{"formula": "RbYS2", "sg": "R-3m", "expt.": "volume 26.95 Å³/atom (302 K, diffraction)", "xc": "r²SCAN", "volume per atom [Å^3/atom]": 27.4}
{"formula": "orthorhombic La₆Pt₄Sn", "sg": "No. 63", "xc": "r²SCAN", "volume per atom [Å^3/atom]": 30.0}
{"formula": "Co₄Ni", "case": "(110) thin film, parent-cubic {210} orientation, thickness of about 8 Å, with replacement of the outermost cobalt by copper", "xc": "PBEsol", "WF [eV]": 4.40}
{"formula": "rhombohedral HgNiF₆", "sg": "No. 148", "xc": "r2SCAN+U", "K0 [GPa]": 38}
{"formula": "tetragonal WSi₂(001)/tetragonal MnIr(112)", "xc": "r2SCAN+rVV10", "work of separation [J/m2]": 4.52, "shortest film–substrate distance [Å]": 2.23, "ΔΦ (WSi₂ relative to MnIr) [eV]": 0.288}
{"formula": "monoclinic La₄CoPd", "sg": "No. 15", "xc": "r²SCAN", "⟨q_Bader⟩(La) [e]": 0.87, "⟨q_Bader⟩(Co) [e]": -1.68, "⟨q_Bader⟩(Pd) [e]": -1.80}
{"formula": "CuNiGaF6", "sg": "P-31c", "xc": "r2SCAN+U", "hole eff. mass (ab plane) [m₀]": 25, "mh* along c [m₀]": 14}
{"formula": "trigonal CaMnTeO₆", "sg": "No. 163", "xc": "r2SCAN+U", "energy above the convex hull [meV/atom]": 0.0, "calculated density [g/cm^3]": 4.74, "energy of formation including the spin-orbit interaction [eV atom⁻¹]": -2.046}
{"formula": "rhombohedral Ba₄N₂HI", "sg": "No. 166", "xc": "HLE16", "direction-averaged optical dielectric constant": 4.713, "isotropically averaged refractive index n(λ → ∞)": 2.171}
{"formula": "tetragonal La₃MgNi₂", "sg": "No. 123", "xc": "r²SCAN", "C11 [GPa]": 82.3, "C12 [GPa]": 33.6, "C13 [GPa]": 38.8, "C33 [GPa]": 56.2, "C44 [GPa]": 11.6, "C66 [GPa]": 11.7}
{"formula": "NaHg2F8", "sg": "C2/m", "xc": "r2SCAN+rVV10", "Hg 5d partial density of states at the Fermi level per eV per Hg atom": 0.53, "F 2p partial density of states at the Fermi level per eV per F atom": 0.28}
{"formula": "orthorhombic ScGaO₃", "sg": "No. 62", "xc": "r²SCAN", "electron effective mass m* [m₀]": 2.00}